- YGe2 (P6/mmm): MS2 calculated band gap Eg 0.0 eV [lab value: YGe2 (Cc (tetragonal), I41/amd): band gap = 0 eV (a metal, no gap)]
- VCr7 (I4/mmm), at 2 GPa: HSE06 hybrid DFT calculated band gap Eg 0.0 eV
- BSe (R-3m), start: r²SCAN: GW (G₀W₀@r2SCAN) calculated band gap Eg 3.2 eV
- SmYO2Br2 (Imma): M05-2X calculated band gap Eg 8.2 eV
- Cd8S6SeTe (R3m), +1% strain applied along the [0001] axis: DFT (PBEsol) calculated band gap Eg 0.0 eV
- PdAg2Cl5 (Cmcm): HSE06 hybrid DFT calculated band gap Eg 0.0 eV
- Ta5C3P2 (R-3m): vdW-DF3-opt1 calculated band gap Eg 0.0 eV
- HgSrGeSe4 (Ama2): HSE06 hybrid DFT calculated band gap Eg 2.0 eV [lab value: optical gap = 2.42 eV (at an unstated temperature)]
- CsVO2(SO4) (Pbcm): HSE06 hybrid DFT calculated band gap Eg 3.3 eV
- AlNiSm3S7 (P6_3): HSE06 hybrid DFT (remark: 4f levels left out) calculated band gap Eg 2.9 eV
- Tl4Ge8S3 (P-3m1): HSE06 hybrid DFT calculated band gap Eg 0.0 eV
- V2CaO4 (R3m): HSE06 hybrid DFT calculated band gap Eg 2.6 eV [lab value: V2CaO4 (calcium ferrite type, Pnma): optical gap = 0.07 eV (polycrystal, optical conductivity)]
- ZnO (I4/m): HSE06 hybrid DFT calculated band gap Eg 2.8 eV [lab value: ZnO (P63mc): band gap = 3.2 eV (300 K)]
- Bi2SrO4 (C2/m): HSE06 hybrid DFT calculated band gap Eg 3.7 eV
- AuCuCs2Br2Cl4 (I4/mmm): HSE06 hybrid DFT calculated band gap Eg 0.9 eV
- SrK2Si4 (Ima2): r2SCAN meta-GGA calculated band gap Eg 1.4 eV